Benchmark for scheelite-type KIO4

Density. Calculations give 3.55 g/cm³ with HSE06, 3.425 g/cm³ with PBE, 3.84 g/cm³ with r2SCAN+rVV10, 3.71 g/cm³ with rev-vdW-DF2, 3.669 g/cm³ with PBEsol and 3.71 g/cm³ with r2SCAN. Experiment gives 3.618 g/cm³ (tetragonal, 288 K), 3.6 g/cm³ and 3.62 g/cm³ (tetragonal, 298 K).

Formation energy. Calculations give -0.702 eV/atom with revPBE+D3, -0.707 eV/atom with PBEsol+D3, -0.62 eV/atom with HSE06, -0.736 eV/atom with PBEsol, -0.93 eV/atom with MACE-MPA-0 (machine-learned potential), -0.794 eV/atom with r2SCAN+D3, -0.926 eV/atom with LDA, -0.779 eV/atom with rev-vdW-DF2, -0.676 eV/atom with PBE, -0.569 eV/atom with revPBE, -0.674 eV/atom with HSEsol, -0.626 eV/atom with PBE0, -0.623 eV/atom with BLYP and -0.755 eV/atom with r2SCAN. In the lab it is -467.2 kJ/mol, or -0.807 eV/atom (formation enthalpy, 298 K) and -467.23 kJ/mol, or -0.80709 eV/atom (formation enthalpy, 298 K).

Lattice constant c. Calculations give 11.92 Å with LDA, 12.83 Å with revPBE+D3, 13.27 Å with BLYP, 12.69 Å with HSE06, 12.87 Å with B3LYP, 12.97 Å with PBE, 12.43 Å with r2SCANh, 12.67 Å with PBE0, 12.45 Å with PBEsol, 12.39 Å with r2SCAN+D4, 12.35 Å with r2SCAN0, 12.48 Å with r2SCAN, 13.79 Å with revPBE and 12.37 Å with r2SCAN+D3. Experiment gives 12.655 Å (tetragonal), 12.63 Å (tetragonal), 12.605 Å (scheelite, 303 K, X-ray powder diffraction) and 12.607 Å (single crystal, 297 K, single-crystal X-ray diffraction).